In experiments on CaSiN2 (Pbca), the optical gap is 4.5 eV (at an unstated temperature, by diffuse reflectance). According to HSE06, CaSiN2 (calcium silicon nitride) (P2_1/c) has a calculated Eg of 5.07 eV.
At the HSE06 level, Sr4O3F2 (001) (C2/m) (15.3 Å film) shows a calculated minimum vertical band gap of 4.509 eV.
According to MACE-MPA-0+D3(BJ) (machine-learned potential), ZrHf2S3Se3 (P3m1) (at 1 GPa) has a lowest zone-centre optic mode frequency (negative when imaginary) of 18.99 cm^-1.
According to r2SCAN, LuAsSe (Pnma) has a real part of the relative permittivity at 633 nm of 1.4 and an imaginary part of the dielectric function at 633 nm of 13.
At the PBE0 level, Sn on Si's site next to interstitial F in α-quartz SiO2 (P3221) (remark: Sn_Si–F_i can rearrange into a lower defect; F_i can rearrange into a lower defect) shows an association energy for (Sn_Si–F_i) (q = 0) from Sn_Si (q = 0) + F_i (q = 0) (positive if bound) of 0.50 eV.
According to r²SCAN with spin–orbit coupling, holes in SmNa3Br6 (R-3) has an absolute Seebeck coefficient S(T = 600 K) at doping level N = 1e+18 cm⁻³ of 742 μV K⁻¹, an absolute Seebeck coefficient S(T = 600 K) at doping level N = 1e+19 cm⁻³ of 543 μV K⁻¹, an absolute Seebeck coefficient S(T = 600 K) at doping level N = 1e+20 cm⁻³ of 346 μV K⁻¹ and an absolute Seebeck coefficient S(T = 600 K) at doping level N = 1e+21 cm⁻³ of 153 μV K⁻¹.
According to r2SCAN, MgNiRuIn (F-43m) has a shear modulus of elasticity of 71.5 GPa, an elastic modulus (E) of 184 GPa, a Poisson's ratio σ of 0.28, a ρ of 8.26 g/cm^3, a B of 141 GPa and a universal anisotropy factor AU of 0.66.
At the r²SCAN+rVV10 level, P-6m2 WC(11-20) grown on Pnma Ni3B(010) shows an ideal work of separation of 4.87 J/m^2, a shortest interfacial contact distance of 1.93 Å and a work function of WC minus that of Ni3B of 0.409 eV.
At the r²SCAN+rVV10 level, P6_3/mmc SrCuAs(0001) grown on P6_3/mmc WSe2(0001) shows an ideal work of separation of 0.60 J/m^2, a shortest interfacial contact distance of 3.10 Å and an interfacial dipole energy of -2.24 eV.
According to r2SCAN, Ga2AgSr3 (Cmmm) has a bare intraband plasma frequency ħω_p of 4.53 eV, a minimum Drude plasma frequency over polarization directions of 4.23 eV, a lowest plasmon energy ħω_pl of 10.43 eV, a −ε1/ε2 at 633 nm of 0.85, a solar absorptance of an opaque sample of 33 % and a visible light transmittance of a 10 nm film of 44 %.
Experimentally, AgInS2 (phase not stated) has a band gap of 1.9 eV. Experimentally, AgInS2 (I-42d) has a band gap of 1.87 eV (300 K). According to HSE06, AgInS2 (R3m) has a calculated Eg^dir of 1.78 eV and a calculated band gap including spin-orbit coupling of 1.48 eV.
At the HSE06 level, YSm2Rb3Te6 (C2/m) (remark: 4f levels left out) shows a calculated Eg of 1.93 eV.
According to r²SCAN+U, MnOF (P4_12_12) (at 600 K) has a Λ_median of heat-carrying phonons of 10 nm, a median phonon group velocity (heat-carrying modes) of 3.5 km s⁻¹ and a median lifetime of heat-carrying phonons of 2.4 ps.
At the r2SCAN level, B2 YIr (Pm-3m) shows an average linear thermal expansivity at room temperature of 7.8 ×10⁻⁶ K⁻¹, an average linear thermal expansion coefficient between 300 and 1000 K of 7.9 ×10⁻⁶ K⁻¹, an αL (full QHA, 300 K) of 8.1 ×10⁻⁶ K⁻¹, an electronic part of the thermal expansion of -0.1 ×10⁻⁶ K⁻¹, a Grüneisen parameter γ at room temperature of 1.59 and an isochoric temperature derivative of pressure at room temperature of 3.2 MPa/K.
According to r2SCAN, Mg15Mn (P-6m2) has a d ln M/d ln V of 0.27 and a B of 40.5 GPa.
According to r2SCAN, Zn3Hg2STe4 (R3m) (on the lattice of Cd2Zn3STe4) (remark: doubtful: differences from other cells or methods may come from unequal k-meshes, smearings or other settings) has a lowest zone-centre optic mode frequency (negative when imaginary) of 17.67 cm^-1.
At the r2SCAN level, Cd5S4Se (I4/m) (-1% uniaxial strain along [001]) shows an atomic volume of 20.8 Å³ per atom.
At the r2SCAN level, Sr3GeO5 (P-43m) shows a CBM effective mass of 0.40 m₀.
At the r²SCAN+rVV10 and HSE06 level, KGdS2 (R-3m) shows a high-frequency relative permittivity of 4.40, an ionic dielectric constant ε_ion of 6.71, a RI of 2.10, an optical birefringence of 0.247, a below-bandgap Fresnel reflectance of 0.125 and an αel of 13.2 Å³ per formula unit.
At the r2SCAN level, Lu3Si5 deposited on CdSe(0001) shows a γ_int of -1.05 J/m^2.
At the r2SCAN level, EuNb8O14 (Pbam) shows an average Bader charge of Eu of 1.76 e, an average Bader charge of Nb of 2.00 e and an average Bader charge of O of -1.27 e.
According to r2SCAN, Ru2MnV (Fm-3m) has a D(EF) of 0.62 per eV per atom.
According to AFQMC on the volume (with the RPA's size correction), SnTiO4 (Cmmm) has an auxiliary-field QMC bulk modulus B of 219.6 GPa, a V_AFQMC of 11.16 Å³ per atom and an AFQMC volume correction of -0.8 %.
According to HISS, Ta4CO (C2/m) has a calculated Eg of 0.00 eV.
At the HSE06 level, La2Ni (I4/mcm) shows an atomic volume of 27.2 Å³ per atom.
At the RS-DDH level, C28H16N2 (C2/c) (at 4.5 GPa) shows a calculated minimum vertical band gap of 2.591 eV.
According to r²SCAN+rVV10, Mn3VS4 (Pm-3m) has a ρ of 4.27 g/cm^3, an E_hull (compound itself excluded from the hull) of 40 meV atom⁻¹ and a cohesive energy of the solid of 4.57 eV per atom.
Experiment gives Ca2Cu[B(OH)4]2(OH)4 (P-1) a refractive index of 1.585 (henmilite, at 589 nm, least principal value). According to HSE06, henmilite (Ca2CuB2O12H12) (P-1) has a high-frequency relative permittivity of 2.54, a RI of 1.59, an optical birefringence of 0.044, a below-bandgap Fresnel reflectance of 0.052 and an αel of 19.6 Å³ per formula unit.
At the r²SCAN+rVV10 level, glassy As8Sb8Te84 (remark: a learned potential made the glass) shows a mass density of 5.726 g/cm^3, an elastic modulus (E) of 19.317 GPa, a mean coordination of 2.443, an average nearest-neighbor bond length of 2.834 Å and a ΔEf of 0.101 eV per atom.
At the PBEsol level, ordered Ge0.5Si1.5C3 (Cm) (at 10 GPa) shows a lowest zone-centre optic mode frequency (negative when imaginary) of 148.4 cm^-1.
According to r²SCAN+rVV10, InPd3Ba2Sb4 (P-4m2) has a ρ of 7.81 g/cm^3.
According to r²SCAN+rVV10, Cu4Ge3SiO12 (Pmm2) has a CBM effective mass of 4.10 m₀.